Crystal & Symmetry & Case & experiment & Theory & Remark & Result \\
\hline
TiAgZn4 & P4/mmm & - & - & r2SCAN & - & E_hull 47 meV per atom; cohesive energy per atom 2.36 eV/atom; Fermi-level density of states 0.28 per eV per atom; unenhanced Sommerfeld coefficient γ 3.90 mJ/(mol K²); theoretical density 7.73 g/cc \\
GeVO2 & No. 12 & - & - & r2SCAN+U & - & E_hull 180 meV per atom; Fermi-level density of states 0.13 per eV per atom; unenhanced Sommerfeld coefficient γ 1.24 mJ/(mol K²); theoretical density 5.33 g/cc \\
TiAuZnGa & Pmmm & - & - & r2SCAN & - & E_hull 41 meV per atom; cohesive energy per atom 3.48 eV/atom; Fermi-level density of states 0.49 per eV per atom; unenhanced Sommerfeld coefficient γ 4.64 mJ/(mol K²); theoretical density 10.09 g/cc; ΔH_f (incl. SOC) -0.392 eV/atom \\
ordered Cd0.5Hg0.25Zn0.25S & No. 115 & - & - & PBEsol & - & lowest ω_opt(Γ) (< 0 if imaginary) 26.70 1/cm; linear CTE α_avg (300 K) 4.170 10⁻⁶/K; macroscopic Grüneisen parameter at 300 K 0.498; heat capacity at constant pressure (300 K) 46.28 J/(mol K); entropy (298.15 K) 73.06 J/(mol K) \\
YAu3 & Fm-3m & - & - & r2SCAN & - & E_hull 55 meV per atom; cohesive energy per atom 4.30 eV/atom; Fermi-level density of states 0.45 per eV per atom; unenhanced Sommerfeld coefficient γ 4.20 mJ/(mol K²); theoretical density 14.07 g/cc; ΔH_f (incl. SOC) -0.701 eV/atom \\
TaCO4 & No. 136 & - & - & PET-MAD, harmonic, at constant volume, on a structure that the potential relaxed and DFT didn't & - & harmonic phonon heat capacity at 298 K calculated with a machine-learned potential 99.0 J/(mol K) \\
Al2S3 & Cc & - & Al2S3 (P61): standard entropy = 116.9 J/(mol K) (298.15 K, evaluated compilation) & r2SCAN & - & vibrational entropy at 50 K 9.0 J/(mol K); vibrational entropy at 100 K 32.0 J/(mol K); vibrational entropy at 200 K 79.5 J/(mol K); vibrational entropy at 298 K 118.0 J/(mol K); vibrational entropy at 600 K 196.5 J/(mol K); vibrational entropy at 1000 K 258.5 J/(mol K) \\
Sr8ZnSn2 & C2/m & - & - & r2SCAN & - & E_hull 58 meV per atom; cohesive energy per atom 2.42 eV/atom; Fermi-level density of states 0.37 per eV per atom; unenhanced Sommerfeld coefficient γ 9.5 mJ/(mol K²); theoretical density 3.76 g/cc; ΔH_f (incl. SOC) -0.390 eV/atom \\
Ni2TaIn & No. 123 & - & - & r2SCAN & - & E_hull 85 meV per atom; cohesive energy per atom 5.10 eV/atom; Fermi-level density of states 0.44 per eV per atom; unenhanced Sommerfeld coefficient γ 4.12 mJ/(mol K²); theoretical density 11.45 g/cc; ΔH_f (incl. SOC) -0.189 eV/atom \\
NaPdNp2S4 & No. 63 & - & - & r2SCAN & - & E_hull 56 meV per atom; cohesive energy per atom 4.87 eV/atom; Fermi-level density of states 0.32 per eV per atom; unenhanced Sommerfeld coefficient γ 6.00 mJ/(mol K²); theoretical density 6.63 g/cc; ΔH_f (incl. SOC) -1.626 eV/atom \\
PtGa with 1 of 12 Pt atoms replaced by Ni and 3 of 12 Ga atoms by Al & - & - & - & r2SCAN & - & volume change relative to the constituent elements -12.2 %; formation energy -0.760 eV/atom; energy relative to competing phases 0.0017 eV/atom \\
ordered Sr0.5Ca0.5Rh2Sn2 & No. 65 & - & - & PBEsol+DMFT & - & electronic heat capacity coefficient 4.705 mJ/(mol K²) \\
MoRuGe & P-6m2 & - & - & r2SCAN & - & E_hull 68 meV per atom; cohesive energy per atom 5.40 eV/atom; Fermi-level density of states 0.32 per eV per atom; unenhanced Sommerfeld coefficient γ 2.28 mJ/(mol K²); theoretical density 10.3 g/cc \\
ordered Ba0.8Ca0.2Se & No. 166 & - & - & r2SCAN+rVV10 & - & vibrational entropy at 50 K 13.0 J/(mol K); vibrational entropy at 100 K 36.2 J/(mol K); vibrational entropy at 200 K 67.2 J/(mol K); vibrational entropy at 298 K 86.4 J/(mol K); vibrational entropy at 600 K 120.8 J/(mol K); vibrational entropy at 1000 K 146.2 J/(mol K) \\
Fe3GaGe2 & P6/mmm & - & - & r2SCAN, harmonic, at constant volume & - & harmonic heat capacity C_V at 298 K (r2SCAN) 137.4 J/(mol K) \\
SnMoS3Te & No. 156 & at 4 GPa & - & PBEsol+DMFT & - & electronic heat capacity coefficient 6.318 mJ/(mol K²) \\
YSn2Ge & No. 123 & - & - & r2SCAN & - & E_hull 150 meV per atom; cohesive energy per atom 3.99 eV/atom; Fermi-level density of states 0.49 per eV per atom; unenhanced Sommerfeld coefficient γ 4.64 mJ/(mol K²); theoretical density 6.93 g/cc; ΔH_f (incl. SOC) -0.359 eV/atom \\
LiScSe2 & No. 166 & - & - & r2SCAN & - & C_V at 50 K 25.6 J/(mol K); C_V at 100 K 62.8 J/(mol K); C_V at 200 K 87.6 J/(mol K); C_V at 298 K 94.0 J/(mol K); C_V at 600 K 98.4 J/(mol K); C_V at 1000 K 99.2 J/(mol K) \\
LiEu2Si3 & C2/m & - & - & r2SCAN & - & E_hull 0.0 meV per atom; cohesive energy per atom 3.91 eV/atom; Fermi-level density of states 0.54 per eV per atom; unenhanced Sommerfeld coefficient γ 7.62 mJ/(mol K²); theoretical density 5.05 g/cc \\
Au4Al with 5 of 16 Au atoms replaced by Zn and 1 of 4 Al atoms by Sn & - & - & - & r2SCAN & it fails the test of stability & volume change relative to the constituent elements 1.64 %; formation energy -0.2164 eV/atom; energy relative to competing phases 0.0490 eV/atom \\
Sc3Hf2Zr & No. 11 & - & - & r2SCAN & - & E_hull 26 meV per atom; cohesive energy per atom 5.07 eV/atom; Fermi-level density of states 1.34 per eV per atom; unenhanced Sommerfeld coefficient γ 19.02 mJ/(mol K²); theoretical density 6.87 g/cc; ΔH_f (incl. SOC) 0.014 eV/atom \\
alpha-Ta3P & - & - & density = 14.746 g/cm³ (X-ray) & r2SCAN & - & E_hull 0.0 meV per atom; cohesive energy per atom 7.48 eV/atom; Fermi-level density of states 0.50 per eV per atom; unenhanced Sommerfeld coefficient γ 4.72 mJ/(mol K²); theoretical density 14.68 g/cc; ΔH_f (incl. SOC) -0.684 eV/atom \\
Cr5Si3 & I4/mcm & - & standard entropy = 40.4 cal/(mol K) (298 K) & r2SCAN & - & vibrational entropy at 50 K 4.0 J/(mol K); vibrational entropy at 100 K 32.0 J/(mol K); vibrational entropy at 200 K 108.0 J/(mol K); vibrational entropy at 298 K 171.2 J/(mol K); vibrational entropy at 600 K 299.2 J/(mol K); vibrational entropy at 1000 K 399.2 J/(mol K) \\
Mg4Sb2O9 & No. 165 & - & - & r2SCAN & - & C_V at 50 K 18 J/(mol K); C_V at 100 K 78 J/(mol K); C_V at 200 K 201 J/(mol K); C_V at 298 K 272 J/(mol K); C_V at 600 K 342 J/(mol K); C_V at 1000 K 362 J/(mol K) \\
non-crystalline Y-doped ZrO2 (23 cation % Y) & - & - & - & r2SCAN+rVV10 & a learned potential made the glass & vibrational entropy at 300 K 2.33 k_B per atom; zero-point energy (ZPE) 66.2 meV per atom \\
MgHf2S4 & No. 12 & - & - & r2SCAN & - & E_hull 62 meV per atom; cohesive energy per atom 5.43 eV/atom; Fermi-level density of states 0.36 per eV per atom; unenhanced Sommerfeld coefficient γ 5.88 mJ/(mol K²); theoretical density 6.14 g/cc; ΔH_f (incl. SOC) -1.675 eV/atom \\
CoNiCuAl & No. 216 & (110)-oriented surface, 6.0-Å-thick slab & - & PBEsol+DMFT & - & electronic heat capacity coefficient 30.040 mJ/(mol K²) \\
MnPtAl & No. 194 & - & - & r2SCAN, harmonic, at constant volume & - & harmonic heat capacity C_V at 298 K (r2SCAN) 69.0 J/(mol K) \\
Mn3WO6 & No. 148 & - & - & r2SCAN+U & - & C_V at 50 K 34 J/(mol K); C_V at 100 K 92 J/(mol K); C_V at 200 K 165 J/(mol K); C_V at 298 K 199 J/(mol K); C_V at 600 K 234 J/(mol K); C_V at 1000 K 244 J/(mol K) \\
CaRh4Sn6 & No. 121 & - & - & r2SCAN & - & E_hull 0.0 meV per atom; cohesive energy per atom 4.54 eV/atom; Fermi-level density of states 0.26 per eV per atom; unenhanced Sommerfeld coefficient γ 6.7 mJ/(mol K²); theoretical density 8.28 g/cc; ΔH_f (incl. SOC) -0.594 eV/atom \\
Y4FeRuCo2 & Pm & +1.5% biaxial strain in the (010) plane, other dimensions held & - & PBEsol+DMFT & - & electronic heat capacity coefficient 53.536 mJ/(mol K²) \\
FeWTe2 & P3m1 & - & - & r2SCAN+rVV10 & - & E_hull 170 meV per atom; cohesive energy per atom 4.51 eV/atom; Fermi-level density of states 0.011 per eV per atom; unenhanced Sommerfeld coefficient γ 0.12 mJ/(mol K²); theoretical density 8.98 g/cc; ΔH_f (incl. SOC) 0.097 eV/atom \\